## C8H9N2O (P-1, 40 atoms per cell, 296 K, diffraction)
Lab-measured results
unit cell volume: 364 Å³

## TlTi3C (cubic antiperovskite, Pm-3m, 5 atoms per cell)
Lab-measured results
unit cell volume: 75 Å³

## TbNiIn (Fe2P type, P-62m, 9 atoms per cell)
Lab-measured results
unit cell volume: 183 Å³

## MnSe (NiAs type, P63/mmc, 4 atoms per cell, powder, 4.2 K, neutron diffraction)
Lab-measured results
unit cell volume: 82 Å³

## H21C4NO6 (P21/m, 64 atoms per cell, 150 K, diffraction)
Lab-measured results
unit cell volume: 533 Å³

## ZrSi (Cmcm, 8 atoms per cell, powder, Debye-Scherrer X-ray diffraction)
Lab-measured results
unit cell volume: 139 Å³

## LiCoPO4 (Pnma, 28 atoms per cell, 298 K, diffraction)
Lab-measured results
unit cell volume: 283 Å³

## BaNiS2 (P4/nmm, 8 atoms per cell, 300 K, synchrotron powder XRD)
Lab-measured results
unit cell volume: 176 Å³

## Dy3Si3O10F (P21/c, 68 atoms per cell, diffraction)
Lab-measured results
unit cell volume: 846 Å³

## CeAl3 (hexagonal, Mg3Cd type, P63/mmc, 8 atoms per cell)
Lab-measured results
unit cell volume: 171 Å³

## Ba6Y2Ti4O17 (P63/mmc, Z = 2, diffraction)
Lab-measured results
unit cell volume: 899 Å³

## BHO2 (P21/c, 48 atoms per cell, diffraction)
Lab-measured results
unit cell volume: 426 Å³